DFT results

According to r²SCAN+U+rVV10, FeMn2Cl6 in P2/m, #10 has a cell volume per atom of 21.7 Å3/atom.
According to r2SCAN meta-GGA, KPtP in P-6m2 has a calculated density of 6.15 g/cm^3, an energy above the convex hull of competing phases of 130 meV per atom, a cohesive energy Ec of 3.93 eV atom⁻¹ and a density of states at the Fermi energy of 0.72 per eV per atom.
According to r²SCAN+U, Mn2BrCl3 in P21, #4 has a calculated density of 3.43 g/cm^3 and an energy above the convex hull of competing phases of 29 meV per atom.
At the r2SCAN meta-GGA level, cubic Laves phase Be2Cu shows a calculated density of 5.11 g/cm^3, an energy above the convex hull of competing phases of -32 meV per atom, a cohesive energy Ec of 3.98 eV atom⁻¹ and a density of states at the Fermi energy of 0.14 per eV per atom.
At the r2SCAN meta-GGA level, NiZr4P in P4/mcc, #124 shows a calculated density of 6.78 g/cm^3, an energy above the convex hull of competing phases of 84 meV per atom, a cohesive energy Ec of 5.83 eV atom⁻¹ and a density of states at the Fermi energy of 0.84 per eV per atom.
According to r2SCAN meta-GGA, RuZr2Si2 in P4/mbm, #127 has a cell volume per atom of 16.6 Å3/atom.
According to HSE06 with spin-orbit coupling, Cs2PdI6 in I4/mmm has a theoretical VBM–CBM gap of 0.84 eV.
According to PET-OMat-S (machine-learned potential), Cu2AgGe in Fm-3m, #225 has a lowest Γ-point phonon frequency excluding acoustic modes (imaginary reported as negative) of 119.4 cm⁻¹.
According to DFT (PBEsol), α-quartz SiO2 in P3121 has a static dielectric constant of 4.6. In the lab, it shows a static permittivity of 4.3 (quartz, single crystal, low frequency).
According to PET-OMAD-S (machine-learned potential), Al2GaPN2 in Cm, #8 has a formation energy per atom of -0.78 eV atom⁻¹.
At the r2SCAN meta-GGA level, SnCdS2 in R3m, #160 (with the lattice vectors of CdZnS2) shows a mean density of states in a window of roughly ±0.2 eV centred on EF of 0.395 states/eV per atom and a mean Fermi speed of 4.600 10⁵ m/s.
According to r2SCAN meta-GGA, EuCaSrO3 in C2/c, #15 has a formation energy per atom of -3.03 eV atom⁻¹.
According to DFT (PBEsol), rock-salt ZrN in Fm-3m, #225 ((001) biaxial strain, ε = +1.2%) has an electrical resistivity at 300 K of 12.3 uOhm cm. As measured, unstrained ZrN (cubic, Fm-3m) has a resistivity of 21.1 μΩ cm.
At the rev-vdW-DF2 level, Ge2H3I3 in P1, #1 shows a calculated density of 4.27 g/cm^3 and an energy above the convex hull of competing phases of 109 meV per atom.
According to r²SCAN, from the optical spectrum, Sr3Hg2 in P4/mbm has a plasma frequency of the conduction electrons of 2.96 eV.
According to phonons alone in r²SCAN, at 300 K, La2Ni2I in P-1 has an electron mean free path λ (300 K) of 2.7 nm.
According to r²SCAN+rVV10, Fe2OSe in P4/mmm, #123 has a cell volume per atom of 14.2 Å3/atom.
According to the learned potential PET-MAD, IrOs5Zr2B in I4mm, #107 has a MLIP energy of the lowest competing structure found relative to the crystal (both relaxed with the same MLIP) of 1 meV per atom.
At the r2SCAN meta-GGA level, Al2SrH2 in P-3m1, #164 shows a formation energy per atom of -0.37 eV atom⁻¹.
According to r²SCAN+rVV10, AlOsC5N5 in Imm2, #44 has a lowest optic-mode frequency ω_opt,min of 66 cm⁻¹, a highest Γ-point phonon frequency including LO–TO splitting of 2251 cm⁻¹, a total width of the hyperbolic bands of 204 cm⁻¹ and a lowest polar phonon frequency of 296 cm⁻¹.
At the LAK level, a neutral Zr vacancy (site 1 of 3) in Hf2Zr3CN4 in Cm (30-atom cell) shows a mean density of states in a window of roughly ±0.4 eV centred on EF of 0.246 states/eV per atom.
According to PBEsol+DMFT at 600 K, MnKO2 in Pmc21, #26 (double counting: following, kelvin: 600) has a magnetic-ion contribution to the states at the poorer edge of the DMFT gap (0 if there is no gap or a wide band sets it) of 57 %.
According to r2SCAN meta-GGA, Yb4CeO5 in I4/m, #87 has a cell volume per atom of 14.1 Å3/atom.
At the PBE+D3(BJ) level, Ga4TeSeS2 in P3m1, #156 ((0001) biaxial strain, ε = -1.2%) shows an a of 3.731 Å, a cell length c of 15.86 Å, a calculated density of 4.774 g/cm^3, an average nearest-neighbor distance of 2.441 Å, a min. S–1NN distance of 2.389 Å and a longest S bond length in the first coordination shell of 2.392 Å.
At the PBE force theorem, Monte Carlo level, FeCoP in F-43m (transition: Curie) shows a TC (magnetic force theorem) of 645 K. As measured, FeCoP (Pnma) has a Curie temperature of 425 K.
At the DFT (PBEsol) level, TiHf2C3 in P-3m1, #164 shows a C33 of 477.1 GPa, a C44 of 195.7 GPa, an intraband plasma frequency ωp (isotropic average) of 3.578 eV, a basal-plane Drude plasma energy ħω_p of 3.530 eV, an unscreened plasma frequency along c of 3.673 eV and a direction-averaged ρλ of 25.14 10⁻¹⁶ Ω m².
According to r2SCAN meta-GGA, LiBa2Ca3 in P63/mmc has a calculated density of 2.27 g/cm^3 and a cohesive energy Ec of 1.95 eV atom⁻¹.
According to DFT (PBEsol), Al2NP in P3m1, #156 has a formation energy per atom of -0.71 eV atom⁻¹.
According to DFT (PBEsol), Zn2TeSe in P-4m2, #115 (remark: doubtful) has a static dielectric constant of 11.2.
At the HSE06 hybrid DFT level, La2O2CN2 in Cmce, #64 shows a theoretical VBM–CBM gap of 4.84 eV.
According to DFT (PBE), MoVSi in F-43m, #216 has a mean density of states in a window of roughly ±0.2 eV centred on EF of 0.682 states/eV per atom, a mean Fermi speed of 3.731 10⁵ m/s, a DOS spin polarization near EF of -1.00 % and a maximum local spin moment of 1.512 Bohr magnetons.
According to DFT (PBEsol), Al4AsP3 in P-4m2, #115 has a hole conductivity effective mass (directional harmonic mean) of 0.330 m₀, a G_VRH of 44.15 GPa, a Young's modulus (Voigt–Reuss–Hill average) of 112.5 GPa, a C11 of 151.1 GPa and a C12 of 35.44 GPa.